Measurements on RbYS2 (R-3m) find a volume of 26.95 Å³/atom (302 K, diffraction).
Task: estimate the r2SCAN result for RbYS2 in R-3m, rhombohedral.
Answer: V/N 27.4 Å³/atom

Task: estimate the PBEsol result for Mo2Al3 in I4/mmm, tetragonal.
Answer: density 5.990 g cm⁻³, ⟨dNN⟩ 2.638 Å, unit cell dimension a 3.309 Å, unit cell dimension c 13.82 Å and Mo-site bond length averaged over the 14 nearest neighbours 2.882 Å

In experiments on ZnTe (F-43m), the band gap is 2.25 eV (zinc blende).
Q: What does PW91 give for ZnTe in F-43m?
A: The calculated minimum direct energy gap is 1.286 eV.

Task: estimate the PBEsol result for zinc-blende SiGe (at 0.5 GPa).
Answer: reciprocal of the direction-averaged inverse hole effective mass 0.147 m0

Q: What does PBE give for AlB2-type HfB2?
A: The lowest Γ-point phonon frequency excluding acoustic modes (imaginary reported as negative) is 438.6 1/cm.

Task: estimate the r2SCAN result for RbK2TbCl6 in R3, rhombohedral.
Answer: V/N 33.3 Å³/atom

Q: What does r2SCAN give for double perovskite LiLa2ReO6?
A: The net magnetization is 0.00 μ_B/atom.

Task: estimate the VASP (mBJ) result for a 0.96-µm-thick Al3GaSb4 layer doped at 1 × 10¹⁵ cm⁻³.
Answer: BV 27.9 V, Eth for electron-initiated impact ionization 2.73 eV and electron drift speed at breakdown 0.471 10⁷ cm/s